DFT results

GW (G₀W₀@PBEsol) run on lithium zirconium nitride (#164) finished: calculated band gap = 2.64 eV
DFT-HSE06 run on lithium azide (#12) finished: calculated band gap = 5.04 eV
HSE06@PBE run on Al3P2Sb (#156) finished: calculated band gap = 0.80 eV
r²SCAN+rVV10 run on Na4SiSe4 (#137) finished: calculated band gap = 2.88 eV
PBE+D3 run on alpha-quartz silica, (0001) biaxial strain, ε∥ = +2.4%, ε⊥ = 0 finished: calculated band gap = 5.71 eV; vs lab value: unstrained SiO2 (quartz, P3121): band gap 9.0 eV (approximate)
HSE06+D3 run on Mn4AsBr5 (C2/m) finished: calculated band gap = 2.59 eV
DFT-r2SCAN run on V5C3H2 (#12) finished: calculated band gap = 0.00 eV
DFT-HSE06 run on TlBa2TaO6 (R-3) finished: calculated band gap = 3.84 eV
DFT-HSE06 run on Ba2ZrSeS3 (#71) finished: calculated band gap = 1.25 eV
DFT-PBE run on ScLuO3 (#156) finished: calculated band gap = 3.59 eV
DFT-PBE run on Si4B2O11 (#119) finished: calculated band gap = 5.95 eV
DFT-PBE run on Ba2BiTaO6 (#148) finished: calculated band gap = 2.60 eV; vs lab value: Ba2BiTaO6 (R-3): band gap 3.2 eV (film, 40 nm, optical absorption)
DFT-PBEsol run on Sr2InN (Cmcm) finished: calculated band gap = 0.00 eV
DFT-PBE run on MgNi2Cl6 (Fdd2) finished: calculated band gap = 1.16 eV
DFT-PBE run on TiGeO4 (#65), (100)-plane biaxial strain: +2% finished: calculated band gap = 1.07 eV
DFT-PBEsol run on alpha-boron (#166), at 2.5 gigapascals finished: calculated band gap = 1.26 eV; vs lab value: B (β-rhombohedral, R-3m): band gap 1.56 eV (from band scheme based on experiment)